First-principles data

HfTe5 (Cmcm), +1.5% uniaxial strain along [001]; HSE06+D3(BJ); computed energy gap: 0.00 eV; vs experimental value: unstrained HfTe5 (Cmcm): band gap 0.02 eV (single crystal, Arrhenius fit of resistance)